Calculated properties

At the B1WC level, GeSi7 [P-43m] (-1.2% uniaxial strain along [111]) shows a calculated minimum vertical band gap of 0.942 eV. At the r²SCAN0 level, ordered CdSe₀.₂Te₀.₈ [Imm2] shows a calculated minimum vertical band gap of 2.255 eV. Measurements on CdSe0.2Te0.8 (alloy, F-43m) find a band gap of 1.43 eV (photoluminescence). At the r²SCAN level, a hole trapped by its own lattice distortion in Sr₂InTaO₆ [I4/m] (remark: The perfect crystal gains by a distortion that a defect or a carrier set off in another calculation, so it is probably unstable at 0 K, and these numbers are for the undistorted form) shows a trap level above the valence band edge of 1.90 eV and a hopping barrier of 0.26 eV. At the GGA-PBEsol level, WRuCo2 [I-4m2] shows a mean density of states in a window of roughly ±0.2 eV centred on E_F of 1.122 states/eV per atom, a ⟨v_F⟩ of 2.779 10⁵ m/s, a spin polarisation near the Fermi level of -0.39 %, an isotropic shear modulus μ (Hill approximation) of 132.0 GPa, a Hill Young's modulus E_H of 344.0 GPa and a C11 of 401.3 GPa. At the r²SCAN level, YbRh₃B₂ [P6/mmm] shows an Yb 5d partial density of states at the Fermi level per eV per Yb atom of 0.11, an Yb 4f partial density of states at the Fermi level per eV per Yb atom of 2.93, a Rh 4d partial density of states at the Fermi level per eV per Rh atom of 0.21 and a B 2p partial density of states at the Fermi level per eV per B atom of 0.066. At the r²SCAN level, DyCuIn [P6̄2m] shows an absorption cross section per particle volume (C_abs/V) for a small sphere immersed in water, 400 to 700 nm of 16 μm²/μm³ and an absorption cross section per particle volume (C_abs/V) for a small sphere immersed in water, 700 to 1350 nm of 5.0 μm²/μm³. According to r²SCAN, Ca₂Pd₃CuAs₄ [P4̄m2] has a principal EFG component V_zz at the Ca site of 0.72 ×10²¹ V/m², a Ca-site field-gradient asymmetry parameter of 0.29, a Ca NQCC (absolute value) of 0.713 MHz, a highest-frequency Ca NQR line of 0.152 MHz, a principal EFG component V_zz at the Cu site of 0.32 ×10²¹ V/m² and a Cu-site field-gradient asymmetry parameter of 0.00. At the r²SCAN level, CaZnGa₂ [Cmcm] shows a principal EFG component V_zz at the Ca site of 0.49 ×10²¹ V/m², a Ca-site field-gradient asymmetry parameter of 0.80, a Ca NQCC (absolute value) of 0.482 MHz, a highest-frequency Ca NQR line of 0.096 MHz, a principal EFG component V_zz at the Zn site of -0.77 ×10²¹ V/m² and a Zn-site field-gradient asymmetry parameter of 0.33. At the r²SCAN level, La₂Bi₂OS₄F [P4̄m2] shows a principal EFG component V_zz at the La site of -10.8 ×10²¹ V/m², a La-site field-gradient asymmetry parameter of 0.62, a La NQCC (absolute value) of 53.9 MHz, a highest-frequency La NQR line of 11.1 MHz, a principal EFG component V_zz at the Bi site of 23.8 ×10²¹ V/m² and a Bi-site field-gradient asymmetry parameter of 0.07. At the r²SCAN level, La3ZnSi [P-1] shows a compression modulus of 37 GPa. According to r²SCAN+rVV10, Cs₅Pb₂S₄ [C2/m] has a mean atomic volume of 38.6 Å³/atom. According to DD-PBE0, Ag2PbO2 [C2/c] (+2.4% biaxial strain in the (010) plane, other dimensions held) has a calculated minimum vertical band gap of 2.768 eV.